Simulation summary

| Crystal | Symmetry | System | measured | Functional | Result |
|---|---|---|---|---|---|
| clinopyroxene MgGeO3 | C2/c | (001) surface, 10.2 Å film | bulk MgGeO3 (Pbca): optical gap = 5.68 eV (polycrystal, 295 K, diffuse reflectance) | HSE06 hybrid DFT | calculated minimum direct band gap 4.236 eV |
| zinc blende AlP | F$\bar{4}$3m, No. 216 | - | electron mobility = 80 cm²/(V s) (zincblende, 300 K, high-purity) | PBEsol on HSE06 bands+SOC | directionally averaged electron mobility at 300 K 517.2 cm²/(V s); μ$_h$ (300 K, directional average) 96.16 cm²/(V s) |